Calculated properties

[DFT (r2SCAN)] A15 PtV3 [Pm-3n]: elastic constant C11 = 411 GPa, elastic constant C12 = 113 GPa, elastic constant C44 = 93.5 GPa
[EAM (force field)] L10 NiFe [P4/mmm], under uniaxial strain of +1.2% in the [001] direction: average volume per atom = 10.3 Å3/atom [experiment: unstrained NiFe (P4/mmm): volume 11.49 Å³/atom (diffraction)]
[HSE06 + SOC] Ag3TaTe4 [P-43m]: electrical conductivity per relaxation time σ/τ of the undoped material at 900 K = 0.00021 ×10¹⁸ per Ω m s
[DFT (r2SCAN)] half-Heusler SnCoTa, at a temperature of 600 K: κph = 11 W/mK, monoisotopic lattice thermal conductivity = 11 W/mK, phonon thermal conductivity for a grain size of 100 nm = 8.0 W/mK, phonon thermal diffusivity = 4.7 mm²/s, constant-volume heat capacity = 2.35 MJ/(m³ K), anharmonic phonon linewidth as a percentage of phonon frequency (weighted by heat capacity) = 1.1
[DFT (r2SCAN)] TiRhAs [F-43m]: average volume per atom = 16.7 Å3/atom [experiment: TiRhAs (Pnma): volume 14.88 Å³/atom (diffraction)]
[DFT (r2SCAN)] CsPt(SO4)2 [P-1]: maximum phonon frequency = 1323 cm⁻¹, frequency of the highest longitudinal optical (LO) mode at the Γ point = 1323 cm⁻¹
[DFT (r2SCAN)] In5Mg6 [Cmmm]: average volume per atom = 23.9 Å3/atom
[r2SCAN+rVV10] PdSb2S4 [P2_1/c], 121Sb Mössbauer spectrum: Sb Mössbauer shift δ (w.r.t. InSb) = -5.37 mm/s, signed quadrupole coupling constant (QCC) of Sb = 9.89 mm/s, Vzz at the Sb nucleus = -22.6 ×10²¹ V/m², ηQ(Sb) = 0.44